Calculated properties

Formula, Space group, Case, Method, Average volume per atom [Å3/atom], lab value
CuSTl, "P4/nmm, no. 129", -, vdW-DF-C09, 20.3, -
O6PbSn2Zr, "P4mm, no. 99", at a pressure of 2.5 GPa, HSE06, 13.8, -
As4BeSi2Zn, "I-42m, no. 121", -, PBEsol, 19.9, -
NiAs-type SeTi, -, -, HSE06, 16.7, volume = 17.06 Å³/atom (diffraction)
B2InO6Sc, "R-3, no. 148", -, r²SCAN, 10.2, -
Mg2S2SeTe3Zn4, "C2, no. 5", -, LDA, 25.0, -
AlB2-type LuB2, P6/mmm, -, SCAN, 11.0, volume = 11.26 Å³/atom (diffraction)
Al2InW, "I4/mmm, no. 139", -, r²SCAN, 16.6, -
Ta6Cr7, R-3m, -, r²SCAN, 14.6, -
tetragonal CaO3Ti, "I4/mcm, no. 140", -, MACE-MPA-0 (machine-learned potential), 11.5, "volume = 11.76 Å³/atom (298 K, diffraction)"
C2Hf4SeTe, "R3m, no. 160", 1/1 superlattice, HSE06, 16.6, -
BiMgTa, "P4/nmm, no. 129", -, PET-OMat-S (machine-learned potential), 22.9, -
Si2.625Fe0.375N4, P63/m, random alloy, r²SCAN, 10.7, -
CHf2N2Ti2, "Imm2, no. 44", -, r²SCAN, 12.4, -
CoGa4IrSc2, "Amm2, no. 38", -, PBEsol, 15.9, -
AlGa2N4Sc, "Cmmm, no. 65", -, r²SCAN, 9.6, -